DFT results

compound	space group	case	functional	theoretical bandgap [eV]	lab value
alpha-sodium molybdate	-	-	optB86b-vdW	4.37	optical gap = 4.57 eV (absorption edge from [F(R)hv]^2 plot, UV-Vis diffuse reflectance)
triclinic KSeO4	#2	+2.25% uniaxial strain along [100]	HSE06	5.70	-
tetragonal AgZn2BO4	#121	-	r2SCAN	0.95	-
orthorhombic Ba2YGaTe5	#36	on the r2SCAN+rVV10 structure	HISS	1.30	band gap = 1.08 eV (powder, diffuse reflectance)